First-principles data

According to r2SCAN + spin-orbit coupling, electrons in Bi2Se3 in C2/m (remark: The undoped crystal's own electrons and holes change the coefficient by 10 μV/K or more up to 10¹⁸ per cm³ at 600 K and up to 10¹⁹ at 900 K, and the second set's often at heavier doping and lower temperature too. Those values hang on the gap, and on giving electrons and holes the same relaxation time. r2SCAN usually makes a gap too narrow. HSE06 gives these bands a gap of 0.57 eV) has a Seebeck coefficient at 600 K (doping 1e+18 per cm³) of -259 μV/K, a Seebeck coefficient at 600 K (doping 1e+19 per cm³) of -268 μV/K, a Seebeck coefficient at 600 K (doping 1e+20 per cm³) of -117 μV/K and a Seebeck coefficient at 600 K (doping 1e+21 per cm³) of -16 μV/K. According to hybrid DFT (HSE06), monoclinic ordered Rb0.4Na0.6Br in C2/m, monoclinic has a calculated band gap of 5.17 eV. According to MS-B86bl, orthorhombic Ti2ZnN (0 0 1) in Cmcm, orthorhombic (8.3 Å film) has a density of states within about 0.2 eV of the Fermi level of 0.662 states/eV per atom. At the DFT (r2SCAN) level, rhombohedral CaBiO3 in R3, rhombohedral (at 300 K) shows a lattice thermal conductivity (a) of 3.8 W/(m K), a lattice thermal conductivity (b) of 3.8 W/(m K) and a lattice thermal conductivity (c) of 3.4 W/(m K). According to HSE06 + spin-orbit coupling, holes in Pt5InP in P4/mmm has a Seebeck coefficient at 600 K (doping 1e+18 per cm³) of -2 μV/K, a Seebeck coefficient at 600 K (doping 1e+19 per cm³) of -1 μV/K, a Seebeck coefficient at 600 K (doping 1e+20 per cm³) of -1 μV/K and a Seebeck coefficient at 600 K (doping 1e+21 per cm³) of 5 μV/K. At the DFT (r2SCAN) level, a V_Al (q = 0) center in monoclinic Sr13Al6Si8O in C2/m, monoclinic (site 4i at 0.07 0 0.31, Al-rich) (remark: ends as Si on Al's site beside a vacancy of Si) shows a unrelaxed formation energy of 2.26 eV. At the r2SCAN+U level, rhombohedral GaMoF6 in R-3, rhombohedral (at 300 K) shows a lattice thermal conductivity of 10 W/(m K), an isotopically pure lattice thermal conductivity of 10 W/(m K), a lattice thermal conductivity in 100 nm grains of 7.2 W/(m K), a lattice thermal diffusivity of 3.9 mm²/s, an isochoric heat capacity of 2.67 MJ/(m³ K) and a heat capacity weighted anharmonic linewidth percent of frequency of 2.1. At the DFT (r2SCAN) level, cubic ZnSi64 in P-43m, cubic shows a hydrostatic bulk modulus of 95.4 GPa. According to DFT (r2SCAN), YCo2Al5 in Immm has an absorption of a small sphere in water (400 to 700 nm) of 14 μm²/μm³ and an absorption of a small sphere in water (700 to 1350 nm) of 6.6 μm²/μm³. Experimentally, Rh2Sb (Pnma) has a volume of 15.89 Å³/atom (diffraction). At the DFT (r2SCAN) level, cubic Rh2Sb in Fm-3m, cubic shows a volume of 18.0 Å³/atom. At the hybrid DFT (HSE06) level, hexagonal Ba7H12At2 in P-6, hexagonal shows a calculated band gap of 3.92 eV. According to DFT (r2SCAN), ScZr2Ni3 in P4/mmm has a permittivity at 633 nm (ε1) of 0.32 and a permittivity at 633 nm (ε2) of 12. At the DFT (LDA) level, Li2NiO2 in P-3m1 (spins 120° spiral) shows a largest spin moment on one atom of 1.446 μB and an energy relative to the parallel start of 50.32 meV per Ni atom. At the DFT (r2SCAN) level, monoclinic Ba2CuO2(BO3) in P2_1/m, monoclinic shows a net magnetic moment of 0.00 μB/atom. According to DFT (r2SCAN), a chemically disordered alloy of SrGdYO4 in Pnma, orthorhombic has a mixing energy of 1.0 meV/atom, an interaction parameter of 0.014 eV per shared site, a net spin moment of 0.00 μB/atom, a density of 6.34 g/cm³ and a volume above Vegard's law of 0.0 %. According to DFT (PBEsol), cubic BeCd3S4 in P-43m, cubic (-0.5% biaxial strain in the (001) plane) has a static dielectric constant of 9.4. At the r2SCAN with HSE06 band edges level, a K_Ba center in rhombohedral Ba3ZnPtO6 in R-3c, rhombohedral (in the growth that favours it most) (remark: further charges may be stable) shows a formation energy with Fermi level at valence band top (charge -1) of 1.22 eV. At the r2SCAN+U level, monoclinic SrFeP2O7 in P2_1/c, monoclinic (at 600 K) shows a cubic forces at classical thermal displacements percent of harmonic of 19, a four phonon percent of heat carrying phonons scattering of 14 and a tunnelling percent of conductivity of 39. According to DFT (r2SCAN), orthorhombic ordered Hf0.7Zr0.3 in Immm, orthorhombic has an absorption of a small sphere in water (400 to 700 nm) of 14 μm²/μm³ and an absorption of a small sphere in water (700 to 1350 nm) of 5.2 μm²/μm³. At the hybrid DFT (HSE06) level, C on O's site in CdSO4·H2O in P21/c (site 4e at 0.11 0.74 0.61) shows a transition level above valence band (+2/+1) of 2.06 eV, a transition level below conduction band (+2/+1) of 3.56 eV, a transition level above valence band (+1/0) of 2.66 eV, a transition level below conduction band (+1/0) of 2.96 eV, a transition level above valence band (0/-1) of 3.82 eV and a transition level below conduction band (0/-1) of 1.80 eV. According to DFT (r2SCAN), trigonal Sc3RuZn8 in P3m1, trigonal has a plasma frequency of 2.25 eV, a rms Fermi velocity of 2.27 ×10⁵ m/s, a resistivity times mean free path of 24.2 ×10⁻¹⁶ Ω m², a lowest plasma frequency of 1.90 eV, a highest plasma frequency of 2.40 eV and a resistivity times mean free path along best axis of 21.6 ×10⁻¹⁶ Ω m². According to SCAN, MgAgAs-type ErPdSb has a formation energy of -1.28 eV/atom. According to DFT (PBEsol), Sn7Ge5Pb2 in Cm has a volume of 31.0 Å³/atom. At the r2SCAN+rVV10 level, Rb4GaBr5 in I4 shows a band centre from the valence band top (filled shells, Br 4p) of -1.63 eV. At the r2SCAN+rVV10 level, P42/nmc ZrO2(001) on Fd-3m Ca2Ta2O7(100) shows a shortest distance across of 2.00 Å and an interface dipole of -0.973 eV. At the r2SCAN+rVV10 level, C15H7NO3 in P21 shows a mean electron effective mass of 2.80 m_e. According to r2SCAN+rVV10, YInO3(10-10) (P6_3cm) with a ScSe(100) (Fm-3m) overlayer (remark: this method failed a lab check: work of separation) has a work of separation of 1.99 J/m². According to r2SCAN+rVV10, amorphous Si0.59Ca0.18Mg0.15B0.08O0.531N0.733 (remark: a learned potential made the glass) has a mean bond length of 1.944 Å and a formation energy of -1.914 eV/atom. At the r2SCAN+rVV10 level, monoclinic Cu2Se in C2/m, monoclinic shows a colour CIELAB (L*) of 70, a colour CIELAB (a*) of 2, a colour CIELAB (b*) of 7 and a colour CIELAB (C*) of 7. At the DFT (r2SCAN) level, hexagonal Sc3NiPd2Ga3 in P-62m, hexagonal shows a mean Bader basin volume (Sc) of 10.8 Å³, a mean Bader basin volume (Ni) of 15.9 Å³, a mean Bader basin volume (Pd) of 23.2 Å³ and a mean Bader basin volume (Ga) of 18.0 Å³. At the DFT (r2SCAN) level, Fe55Co20B25 glass (remark: a learned potential made the glass) shows a harmonic heat capacity (500 K) of 0.512 J/(g K) and a harmonic heat capacity (600 K) of 0.522 J/(g K). At the HLE16 level, trigonal ordered CuCNTe0.5Se0.5 in P3m1, trigonal shows a hole mass (harmonic mean over directions) of 0.664 m_e and a median energy of the optical transitions of 6.099 eV.